Simulation summary

## (11$\bar{2}$0) Fe$_{6}$Al$_{2}$B surface (space group #189)
r2SCAN results
surface energy σ: 2.16 J/m^2

## La$_{3}$ThAs$_{4}$ (space group #65)
r2SCAN results
enthalpy of formation: -1.80 eV per atom

## Y$_{2}$In$_{2}$Ga (space group #12)
r2SCAN results
cell volume per atom: 24.9 Å³ per atom

## low-temperature GeS$_{2}$ (space group #43)
PBE+D3 results
enthalpy of formation: -0.34 eV per atom
measured: GeS2 (P21/c): formation enthalpy = -125 kJ/mol (at 298 K, by fluorine bomb calorimetry)

## AgAl$_{5}$ (space group #156), neutral interstitial B atom, simulation box of 48 atoms
MS1 results
electronic DOS in a window of about ±0.4 eV centered on the Fermi energy: 0.355 states/eV per atom

## LiGaUBr$_{6}$ (space group #163)
HSE06 results
maximum absolute site-projected moment within U spheres: 1.93 μB

## Sr$_{2}$MnMoO$_{6}$ (space group #15)
r²SCAN+U results
average manganese spin moment with its induced spin polarisation included: 5 μB

## KAu2UI8 (space group P-1)
r²SCAN+rVV10 results
calculated VBM–CBM gap: 0.31 eV

## HgBeSe$_{2}$ (space group #115)
r²SCAN shifted to the HSE06 gap results
calculated onset energy in excess of the band gap E$_{g}$: 0.04 eV
direct absorption edge (α = 10 μm⁻¹): 2.60 eV
direct contribution to the absorption coefficient at 589 nm: 3.9 per μm
ideal PCE at 0.5 μm absorber thickness (direct transitions only): 30.2 %

## Pr$_{5}$Si$_{3}$ (space group #140)
r2SCAN results
G-modulus: 32.1 GPa
E: 81.4 GPa
Poisson ratio: 0.27
density: 5.98 g/cm3
bulk modulus B: 56.7 GPa
universal anisotropy index (5G_V/G$_{R}$ + K$_{V}$/K$_{R}$ − 6): 0.28

## Ta$_{2}$CB (space group #187)
MACE-MPA-0 (machine-learned potential) results
VRH shear modulus G: 41.97 GPa
Young's modulus (Voigt–Reuss–Hill average): 118.2 GPa
Poisson's ratio (Voigt–Reuss–Hill average): 0.408

## Rh deposited on ZnSe (001)
r2SCAN results
interfacial energy σ: 1.32 J/m^2

## Na$_{3}$ZnF$_{6}$ (space group #14)
r2SCAN results
mean Bader atomic volume of sodium: 8.1 Å³
mean Bader atomic volume of zinc: 7.3 Å³
mean Bader atomic volume of fluorine: 15.1 Å³

## Rh$_{5}$Zn$_{3}$ (space group #65)
r2SCAN results
σ$_{abs}$/V for a small spherical nanoparticle in water at λ = 400–700 nm: 14 μm²/μm³
σ$_{abs}$/V for a small spherical nanoparticle in water at λ = 700–1350 nm: 3.0 μm²/μm³

## C$_{19}$H$_{12}$CoN$_{4}$O$_{4}$ (space group #9)
r²SCAN+rVV10 shifted to the HSE06 gap results
index of refraction at 44° to the a-axis for a wavelength of 589 nm: 1.86
n at 589 nm along the indicatrix axis 15° from the crystallographic c axis: 1.92
index of refraction for b-polarized light (589 nm): 2.11

## SrZnSb$_{2}$ (space group #129)
r²SCAN+rVV10 results
cell volume per atom: 27.4 Å³ per atom
measured: SrZnSb2 (Pnma): volume = 28.08 Å³/atom (diffraction)

## W3RuCN (space group C2)
optB88-vdW results
electronic DOS in a window of about ±0.4 eV centered on the Fermi energy: 0.517 states/eV per atom

## Li2CeYTe4 (space group P2/m)
HSE06 results
calculated min. direct gap: 1.61 eV

## NbSe$_{2}$Cl$_{2}$ (space group #2), F dopant on a Cl site, 2i position, fractional coordinates 0.16, 0.99, 0.78
DD-RSH-CAM results
remark: further charges may be stable
(+1/0) donor level above the valence band: 0.40 eV
(+1/0) donor level below the conduction band: 1.98 eV

## CsRbLiBi (space group P21/m)
PBEsol results
m$_{e}$*: 0.13 m0

## monolayer GaS on 1T-TaS2
r²SCAN+rVV10 results
unrelaxed W$_{sep}$: 0.250 J/m^2
interfacial spacing: 3.33 Å
contact work function: 5.20 eV

## RbTl$_{2}$GeS$_{3}$ (space group #12)
r²SCAN+rVV10 results
centre of gravity of the occupied Ge 4s states with respect to the top of the valence band: -9.50 eV
per-atom electron population of the occupied Ge(4p) states: 2.3
per-atom electron population of the occupied S(3p) states: 4.7
centre of gravity of the occupied S 3p states with respect to the top of the valence band: -2.07 eV

## YAuSe$_{2}$ (space group #166)
LDA results
lowest optical-branch frequency at the BZ center (negative for an imaginary mode): 40.55 cm^-1

## Mg$_{2}$CrO$_{4}$ (space group #15)
r²SCAN+U results
C$_{46}$: 2.1 GPa